{"compound": "rhombohedral copper manganite (CuMn2O4)", "space_group": "R-3m", "method": "DFT (r2SCAN)", "ρ [g/cc]": 5.51, "energy above the lowest-energy combination of other phases [meV/atom]": 26, "cohesive energy (E_coh) [eV per atom]": 4.80, "total density of states (TDOS) at EF [per eV per atom]": 0.43, "experiment": "CuMn2O4 (Fd-3m): density = 5270 kg/m³, or 5.27 g/cm³"}
{"compound": "triclinic NaMgSbO4", "space_group": "P-1", "method": "DFT (r2SCAN)", "magnetic moment [Bohr magnetons per atom]": 0.00}
{"compound": "hexagonal zinc telluride", "space_group": "P6_3mc", "method": "PET-OMat-S (machine-learned potential)", "lattice thermal conductivity at room temperature, averaged over x, y and z [W/(m·K)]": 12.67, "κL perpendicular to c at room temperature [W/(m·K)]": 12.52, "phonon thermal conductivity along the c-axis at room temperature [W/(m·K)]": 12.98, "direction-averaged lattice contribution to the thermal conductivity at room temperature with every element isotopically pure [W/(m·K)]": 13.06, "experiment": "ZnTe (F-43m): thermal conductivity = 0.18 W/(cm K) (300 K, lattice part), thermal conductivity = 18 W/(m K) (300 K)"}
{"compound": "rhombohedral Sc3Ti(BO3)4", "space_group": "R32", "method": "DFT-PBE", "volume per atom [A^3/atom]": 10.3}
{"compound": "orthorhombic YMO", "space_group": "Pnma", "system": "element: Mn", "method": "PBEsol+U+V (U and V by linear response)", "maximum atomic moment m_max within PBEsol+U+V [μB]": 3.41}
{"compound": "monoclinic Na2FeO3", "space_group": "C2/m", "method": "DFT (r2SCAN)", "max. atomic moment [μB]": 2.96, "saturation magnetisation μ_0M_s [T]": 0.00, "ferromagnetic stabilization energy relative to the lowest competing magnetic order [meV per magnetic atom]": -126}
{"compound": "Re2Sb4O13", "space_group": "P21/c", "method": "a learned potential, harmonic, on a structure that the potential relaxed and DFT didn't", "frequency of the softest zone-centre optic mode with a machine-learning interatomic potential (negative when imaginary) [cm^-1]": 28, "ML-potential frequency of the top Gamma-point phonon excluding the LO shift [cm^-1]": 979, "lowest vibrational wavenumber among modes that double the unit cell (machine-learned force field, negative when imaginary) [cm^-1]": 11, "most negative phonon frequency (MLIP, 0 if no imaginary modes) [cm^-1]": 0, "highest phonon wavenumber calculated with a machine-learning force field [cm^-1]": 983, "average phonon frequency from a machine-learning interatomic potential [cm^-1]": 347}
{"compound": "cubic Ca3Lu2Hf3O12", "space_group": "Ia-3d", "method": "hybrid DFT (HSE06)", "calculated band gap [eV]": 5.53}
{"compound": "cubic CaCoO2", "space_group": "Fd-3m", "method": "r2SCAN+U", "max. atomic moment [μB]": 2.65}
{"compound": "tetragonal NiCuSn", "space_group": "I4mm", "method": "MACE-MPA-0 (machine-learned potential)", "lowest optical-branch frequency at the BZ center (negative for an imaginary mode) [cm^-1]": 131.4}
{"compound": "orthorhombic LaMoO3", "space_group": "Pnma", "method": "r2SCAN+U", "max. atomic moment [μB]": 1.67, "saturation magnetisation μ_0M_s [T]": 0.00, "ferromagnetic stabilization energy relative to the lowest competing magnetic order [meV per magnetic atom]": -89}
{"compound": "cubic tantalum metal (Ta)", "space_group": "Im-3m", "system": "+0.75% (001) biaxial strain", "method": "DFT-PBE", "volume per atom [A^3/atom]": 18.4, "experiment": "unstrained Ta (Im-3m): volume = 18.01 Å³/atom (diffraction)"}
{"compound": "tetragonal AuAlTe2", "space_group": "I-42d", "method": "r2SCAN+D4", "ρ [g/cc]": 6.71, "energy above the lowest-energy combination of other phases [meV/atom]": 40}
{"compound": "NbAs", "space_group": "P-6m2", "method": "DFT (r2SCAN)", "formation energy from the elements [eV per atom]": -0.79}
{"compound": "hexagonal Rh2GaBi", "space_group": "P6_3/mmc", "method": "DFT (r2SCAN)", "formation energy from the elements [eV per atom]": -0.35}
{"compound": "cubic Cs2AgLuCl6", "space_group": "Fm-3m", "method": "hybrid DFT (HSE06)", "calculated direct band gap [eV]": 5.79}
{"compound": "rhombohedral Li7CaGe2", "space_group": "R-3m", "method": "DFT (r2SCAN)", "ρ [g/cc]": 2.17, "energy above the lowest-energy combination of other phases [meV/atom]": 62, "cohesive energy (E_coh) [eV per atom]": 2.40, "total density of states (TDOS) at EF [per eV per atom]": 0.24}
{"compound": "tetragonal V2WO6", "space_group": "P4_2/mnm", "method": "r2SCAN+rVV10", "ρ [g/cc]": 6.75, "energy above the lowest-energy combination of other phases [meV/atom]": -25, "cohesive energy (E_coh) [eV per atom]": 6.52, "experiment": "density = 6.56 g/cm³"}
{"compound": "TaB", "space_group": "Cmcm", "method": "DFT-PBEsol", "ρ(300 K) for 8 nm × 8 nm wire [μΩ-cm]": 22.0}
{"compound": "hexagonal YAuIn", "space_group": "P-62m", "system": "non-spin-polarized", "method": "DFT (r2SCAN)", "ρ [g/cc]": 9.74, "cohesive energy (E_coh) [eV per atom]": 4.18, "total density of states (TDOS) at EF [per eV per atom]": 0.34}
{"compound": "Si4C3Sn", "space_group": "Pm", "method": "DFT-PBEsol", "density of states within about 0.4 eV of the Fermi energy [states/eV per atom]": 0.249}
{"compound": "trigonal BaOsNbO6", "space_group": "P312", "method": "hybrid DFT (HSE06)", "calculated band gap [eV]": 2.69}
{"compound": "HgAl2S4", "space_group": "I-4", "method": "DFT-PBEsol", "a [angstrom]": 5.508, "unit-cell parameter c [angstrom]": 10.21, "ρ [g/cc]": 4.104, "mean nearest-neighbour distance [angstrom]": 2.304, "experiment": "a = 5.488, c = 10.26 Å, density = 4.11 g/cm³ (tetragonal, chalcopyrite type, X-ray density)"}
{"compound": "cubic mercuric telluride (HgTe)", "space_group": "F-43m", "system": "at 6 GPa", "method": "DFT-PBEsol", "vL (polycrystal) [km/s]": 3.123, "polycrystalline shear wave velocity [km/s]": 1.116, "Debye temperature from elastic constants [K]": 120.1, "experiment": "HgTe (F-43m) at ambient pressure: longitudinal speed of sound = 2.76 km/s (298 K); HgTe (zincblende, F-43m) at ambient pressure: Debye temperature = 143 K (T → 0 limit, from elastic constants, ultrasonic pulse superposition)"}